Task: give the experimental result for Sr2MgAl3 (P63/mmc, Z = 2, 293 K, diffraction).
Answer: unit-cell volume 356.3 Å³

Task: give the experimental result for HfCo2 (Fd-3m, Z = 8, diffraction).
Answer: unit-cell volume 328.2 Å³

Q: What unit-cell volume has been measured for Ba10Al3Ge7 (P63/mcm, 40 atoms per cell, diffraction)?
A: 1356 Å³.

Task: give the experimental result for Cs2CoF6 (Fm-3m, Z = 4).
Answer: unit-cell volume 709.7 Å³

Task: give the experimental result for OsS2 (pyrite, Pa-3, Z = 4).
Answer: unit-cell volume 177.4 Å³

Task: give the experimental result for ZrAs (hexagonal, P63/mmc, Z = 4).
Answer: unit-cell volume 160.9 Å³

Q: What unit-cell volume has been measured for Na2Ta4O11 (natrotantite, R-3c, hexagonal axes, 102 atoms per cell)?
A: 1223 Å³.

Task: give the experimental result for PrNi2 (Fd-3m, 24 atoms per cell, diffraction).
Answer: unit-cell volume 374.2 Å³

Q: What unit-cell volume has been measured for H3C2NOF2 (P21/c, Z = 4, diffraction)?
A: 363.8 Å³.

Q: What unit-cell volume has been measured for CrBiO3 (C2/c, Z = 8, 50 K, diffraction)?
A: 470.9 Å³.

Q: What unit-cell volume has been measured for KI (Fm-3m, 8 atoms per cell, diffraction)?
A: 352.7 Å³.

Q: What unit-cell volume has been measured for PbSb2Te4 (trigonal, R-3m, hexagonal axes, 21 atoms per cell)?
A: 683.9 Å³.

Q: What unit-cell volume has been measured for CuH8C6N4 (Fdd2, Z = 16, 296 K, diffraction)?
A: 3113 Å³.

Task: give the experimental result for K2GeF6 (P-3m1, Z = 1, X-ray diffraction).
Answer: unit-cell volume 127.2 Å³

Task: give the experimental result for CeCu2Ge2 (CeAl2Ga2 type, I4/mmm, 10 atoms per cell).
Answer: unit-cell volume 177.7 Å³

Q: What unit-cell volume has been measured for AuSb2 (C2, Pa-3, 12 atoms per cell)?
A: 295.1 Å³.

Q: What unit-cell volume has been measured for SmCrO3 (Pnma, 20 atoms per cell, polycrystal, 295 K, powder X-ray diffraction)?
A: 225.8 Å³.

Task: give the experimental result for SrCo2P2 (uncollapsed tetragonal ThCr2Si2-type, I4/mmm, Z = 2, 300 K, single crystal XRD).
Answer: unit-cell volume 167.2 Å³

Q: What unit-cell volume has been measured for Ru2CrSn (Fm-3m, 16 atoms per cell, powder XRD)?
A: 237.8 Å³.

Q: What unit-cell volume has been measured for LaSe (Fm-3m, 8 atoms per cell, diffraction)?
A: 222.5 Å³.

Q: What unit-cell volume has been measured for Hf (β, bcc, Im-3m, 2 atoms per cell, above 1995 C)?
A: 47.05 Å³.

Q: What unit-cell volume has been measured for PrFe2Si2 (I4/mmm, 10 atoms per cell, diffraction)?
A: 162.1 Å³.

Q: What unit-cell volume has been measured for Rb2CaH4 (I4/mmm, 14 atoms per cell, diffraction)?
A: 301.9 Å³.

Task: give the experimental result for LaOBr (tetragonal layered, P4/nmm, Z = 2, powder XRD).
Answer: unit-cell volume 127.8 Å³

Q: What unit-cell volume has been measured for MgCo6P4 (P-6m2, Z = 1, X-ray diffraction)?
A: 127.9 Å³.

Task: give the experimental result for NiH12C6Br2N4O2 (P21/c, 54 atoms per cell, 223 K, diffraction).
Answer: unit-cell volume 615.5 Å³

Q: What unit-cell volume has been measured for Rb2ZrI6O18 (R-3, hexagonal axes, Z = 3, diffraction)?
A: 1330 Å³.

Q: What unit-cell volume has been measured for CdS (wurtzite, P63mc, Z = 2, 300 K)?
A: 99.6 Å³.

Task: give the experimental result for K3Mo2HCO13 (Pca21, 80 atoms per cell, 93 K, diffraction).
Answer: unit-cell volume 1089 Å³

Q: What unit-cell volume has been measured for LiNiPO4 (olivine, Pnma, Z = 4, powder XRD)?
A: 274.6 Å³.

Task: give the experimental result for Nd3AlN (cubic, Pm-3m, Z = 1, nitrogen-deficient).
Answer: unit-cell volume 120.5 Å³

Task: give the experimental result for ZnGa2O4 (spinel, Fd-3m, 56 atoms per cell, single crystal).
Answer: unit-cell volume 578.3 Å³